Simulation summary

Crystal, Space group, System, Method, Remark, Result, measured
half-Heusler ScPtSb, F-43m, O on Sb's site, r2SCAN with HSE06 band edges, -, 300 K emission peak width (FWHM) for capture of a CBM electron by the -1 charge state 0.19 eV, -
CuBi, P2_1/c, -, optB86b-vdW, -, magnetization M 0.00 μB per atom, -
La2O2S, P6_3/mmc, -, DFT-r2SCAN, -, V/N 20.0 Å³ per atom, La2O2S (P-3m1): volume 19.70 Å³/atom (diffraction)
Ga2SiS, I-42d, Si_{i} center, DFT-HSE06, further charges may be stable, (+2/+1) CTL above the VBM 0.65 eV; (+2/+1) CTL below the CBM 1.47 eV; (+1/0) CTL above the VBM 1.03 eV; (+1/0) CTL below the CBM 1.09 eV; (0/−2) CTL above the VBM 1.49 eV; (0/−2) CTL below the CBM 0.63 eV, -
Ti3Rh5Pd, P63/mcm, -, DFT-r2SCAN, -, spectral reflectance R(λ) at 450 nm 60 %; spectral reflectance R(λ) at 550 nm 61 %; spectral reflectance R(λ) at 633 nm 62 %; spectral reflectance R(λ) at 650 nm 62 %, -
YMg2Pt, Cmcm, -, DFT-r2SCAN, -, V/N 21.8 Å³ per atom, -
elpasolite Cs2KGaF6, -, "+3% strain along [001], no Poisson relaxation", HSE06+BSE, -, binding energy of the lowest Q = 0 exciton 1.813 eV; first bright exciton energy EX 6.950 eV; refractive index n at 589 nm with electron-hole interaction 1.541, -
orthorhombic Nd2S3, -, -, DFT-r2SCAN, -, V/N 23.9 Å³ per atom, -
Hg2Mn2SF6, Fd-3m, -, r2SCAN+U, -, magnetization M 0.00 μB per atom, -
LiSi2BO6, P2_1, -, r2SCAN shifted to the HSE06 gap, -, "direct optical absorption onset E_onset at 1 μm⁻¹ 8.66 eV; calculated excess of the optical onset over the energy gap 1.05 eV; direct optical absorption onset E_onset at 10 μm⁻¹ 9.43 eV; linear absorption coefficient (direct transitions, 589 nm) 0.00 per μm; ideal solar conversion efficiency of a 0.5 micron thick PV cell without phonon-assisted absorption 0.0 %", -
Rh2TaIn, I4/mmm, -, DFT-r2SCAN, -, electronic density of states N(EF) with SO coupling 0.38 per eV per atom, -
Nb4VNi4P4, I4/m, -, DFT-r2SCAN, -, average Bader volume per Nb atom 13.4 Å^3; average Bader volume per V atom 11.2 Å^3; average Bader volume per Ni atom 10.7 Å^3; average Bader volume per P atom 15.2 Å^3, -
Rb3Na2AuSb2, R-3m, "(11-20) facet, 11.5 Å slab", r2SCAN+D4, -, surface EA 1.91 eV, -
C8H20N2O2Sn, Aea2, -, r2SCAN+rVV10, -, mean net atomic charge of N from Bader analysis -1.13 e; mean net atomic charge of H from Bader analysis 0.02 e; mean net atomic charge of Sn from Bader analysis 1.29 e; mean net atomic charge of C from Bader analysis 0.37 e; mean net atomic charge of O from Bader analysis -1.23 e, -
beta-As2Te3, -, -, DFT-HSE06, -, calculated minimum direct band gap 0.60 eV; calculated band gap with SOC 0.42 eV, As2Te3 (C2/m): band gap 1.0 eV (298 K)
Zr2Ni3Zn9, C2/c, -, DFT-r2SCAN, -, "free-carrier plasma frequency 2.47 eV; rms Fermi velocity ⟨v_F²⟩^(1/2) 2.93 ×10⁵ m/s; product of electrical resistivity ρ and carrier mean free path λ 26.1 ×10⁻¹⁶ Ω m²; ωp,min 2.22 eV; maximum plasma energy ħω_p 2.71 eV; ρλ along the most favorable axis 22.2 ×10⁻¹⁶ Ω m²", -
BaScAu, P4/nmm, -, DFT-r2SCAN, -, "free-carrier plasma frequency 2.01 eV; rms Fermi velocity ⟨v_F²⟩^(1/2) 1.97 ×10⁵ m/s; product of electrical resistivity ρ and carrier mean free path λ 26.4 ×10⁻¹⁶ Ω m²; ωp,min 1.70 eV; maximum plasma energy ħω_p 2.15 eV; ρλ along the most favorable axis 23.5 ×10⁻¹⁶ Ω m²", -
TiCo5, Cm, +1.5% biaxial strain in the (010) plane, DFT-r2SCAN, doubtful, DOS within ~0.2 eV of EF 0.950 states/eV per atom; spin polarisation near the Fermi level -41.82 %; largest local magnetic moment (spin contribution) 1.692 μB, -
TaNbPt2S6Se2, Cm, -, GFN1-xTB (tight binding), doubtful: it relaxed to a cell whose proportions differ from the given one's by over 8%, V/N 17.0 Å³ per atom, -
Sr2Cu2CoAlO7, Ima2, -, r2SCAN+U, -, average Bader volume per Sr atom 16.3 Å^3; average Bader volume per Cu atom 9.6 Å^3; average Bader volume per Co atom 10.7 Å^3; average Bader volume per Al atom 3.6 Å^3; average Bader volume per O atom 13.4 Å^3, -
Zr2FeIr, P4/mmm, -, DFT-r2SCAN, -, average Bader volume per Zr atom 13.6 Å^3; average Bader volume per Fe atom 17.9 Å^3; average Bader volume per Ir atom 23.4 Å^3, -
Ti3W, Fm-3m, (111) facet, DFT-r2SCAN, -, electron work function 3.65 eV, -
HfTiNi2Sn2, Pm, -, DFT-r2SCAN, -, energy separation between the two highest valence bands 0.00 eV, -
YbIrSi, Pnma, -, DFT-r2SCAN, -, abs(m_spin) on Yb (SOC) 0.26 μB, -
TlIrCrO6, P312, -, SOGGA, doubtful, magnetization M 0.02 μB per atom, -
Sc5Ni4Ga, P4/mmm, -, DFT-r2SCAN, -, EPC constant λ 0.35; percentage of the electron-phonon coupling constant λ from the three lowest branches 28 %; superconducting Tc 0.00 K; anisotropic superconducting transition temperature 0.00 K; electronic heat capacity coefficient renormalised by electron-phonon coupling 20 mJ/(K² mol of formula units); total DOS at the Fermi level (both spins) 0.63 per eV per atom, -
C10H16N4O2, P-1, -, r2SCAN+rVV10, -, calculated bandgap 4.42 eV, -
Ba4Mn3HfO12, R-3m, -, r2SCAN+U, -, splitting between the top valence band and the next same-spin band 0.02 eV, -
pyrochlore Y2Ge2O7, Fd-3m, "Mg_{Y} center, in the growth environment that most promotes this defect", r2SCAN with HSE06 band edges, further charges may be stable, formation energy (EF = Eg/2) 0.12 eV, -
MnPtCu4, C2/m, -, r2SCAN + SOC, -, magnetic anisotropy constant K 0.58 MJ/m³; magneto-crystalline anisotropy energy E_MCA 0.28 meV per magnetic atom, -
Ca2Pd2Zn, C2/c, -, DFT-r2SCAN, -, minimum Pd–Zn interatomic distance 2.56 Å; minimum Ca–Pd interatomic distance 3.00 Å, -
Li2SnSe3·7H2O, P-1, -, r2SCAN+rVV10, -, mean net atomic charge of Li from Bader analysis 0.90 e; mean net atomic charge of Sn from Bader analysis 1.25 e; mean net atomic charge of O from Bader analysis -1.28 e; mean net atomic charge of H from Bader analysis 0.60 e; mean net atomic charge of Se from Bader analysis -0.86 e, -